r²SCAN gives La2UPuN6 in P21/c a sizes of spin moments (with spin-orbit coupling, Pu) of 1.75 μB and a net spin moment (with spin-orbit coupling) of 1.87 μB per formula unit.
r²SCAN+rVV10 with HSE06 band edges gives a lithium atom occupying a magnesium lattice site in ordered Mg₀.₈Zn₀.₂Se in R3m, rhombohedral (Wyckoff site 3a, (x, y, z) = (0, 0, 0.2), atomic chemical potentials minimizing the defect formation energy) (remark: further charges may be stable) a formation energy with Fermi level at valence band top (charge +1) of 1.47 eV, a formation energy with Fermi level at valence band top (charge 0) of 0.99 eV and a formation energy with Fermi level at valence band top (charge -1) of 1.79 eV.
r²SCAN gives Li₂MgGeO₄ in Pmn2₁, orthorhombic (temp. 300 K) a median speed (heat carriers along the best direction) of 2.9 km/s and a median lifetime (heat carriers along the best direction) of 14 ps.
r²SCAN gives Cu₆OF₁₁ in P1, triclinic an energy of formation of -1.69 eV per atom.
EAM (force field) gives Pd in Fm3̄m, cubic ((110) biaxial strain, ε = -0.8%) a volume of 14.6 Å³ per atom. Measurements on unstrained Pd (Fm-3m) find a volume of 14.71 Å³/atom (diffraction).
r²SCAN predicts that Ti₃GaN in Pm3̄m, cubic has an interband ε2 (0.5 eV) of 50, an interband ε2 (0.75 eV) of 37, an interband ε2 (1 eV) of 29, an interband ε2 (1.25 eV) of 22, an interband ε2 (1.5 eV) of 17 and an interband ε2 (2 eV) of 21.
HSE predicts that TiCu₄Al in Cmmm, orthorhombic has a lowest optical phonon at the zone centre (negative if imaginary) of 44.75 cm⁻¹.
r²SCAN predicts that YMg₅Ag₂ in Immm, orthorhombic has a width of hyperbolic range of 0.00 eV and a mean interband ε2 from 800 to 2500 nm of 41.
HSE gives AlB₂N₃ in P3m1, trigonal (pressurized to 3 GPa) a calculated band gap of 4.47 eV.
r²SCAN+rVV10 gives C₂H₆N₆O₂ in Cc, monoclinic a nearest neighbours (H–N) of 1.02 Å, a nearest neighbours (C–H) of 1.08 Å, a nearest neighbours (O–N) of 1.26 Å, a nearest neighbours (N–N) of 1.30 Å and a nearest neighbours (C–N) of 1.32 Å.
r²SCAN+rVV10 predicts that Rb₂K₂BeP₂ in R3̄m, rhombohedral has a quadrupole coupling size (K) of 4.34 MHz, a highest NQR line (K) of 2.17 MHz, a field gradient Vzz (Be) of -1.26 ×10²¹ V/m², a field gradient's asymmetry (Be) of 0.00, a quadrupole coupling size (Be) of 1.61 MHz and a highest NQR line (Be) of 0.805 MHz.
GGA-PBEsol gives rhombohedral BaTiO₃ a lowest optical phonon at the zone centre (negative if imaginary) of 164.1 cm⁻¹, a mean electronic relative permittivity of 6.006, a long-wavelength refractive index (mean over directions) of 2.451 and a birefringence (extraordinary less ordinary index) of -0.091. In the lab, BaTiO3 (P4mm) shows an electronic permittivity of 5.8 (square of refractive index) and a size of the birefringence of 0.097 (single crystal, at 450 nm). In the lab, BaTiO3 (perovskite, P4mm) shows a refractive index of 2.4.
r²SCAN gives Sr₃ZrTi₂O₉ in C2/m, monoclinic a gap slope with pressure of 19.8 meV/GPa, a calculated gap slope with log volume of -3.44 eV, a calculated least direct gap slope with log volume of -3.31 eV and a hydrostatic bulk modulus of 174 GPa.
r²SCAN+rVV10 gives C₆H₁₈N₂O₆P₂ in P2₁/c, monoclinic a mean Bader charge (C) of 0.06 e, a mean Bader charge (H) of 0.20 e, a mean Bader charge (P) of 3.68 e, a mean Bader charge (O) of -1.52 e and a mean Bader charge (N) of -1.10 e.
r²SCAN+U with independent particles and HSE06's gap, where absorption reaches 1 per μm predicts that Y3VO6 in Cmc21 (gap: HSE06, wavelength: 589, thickness: 500) has a photon energy at which absorption reaches 1 per μm of 3.13 eV.
r²SCAN gives Er₅As₄Se in Immm, orthorhombic a shear modulus of 62 GPa and a Young's modulus of 150 GPa.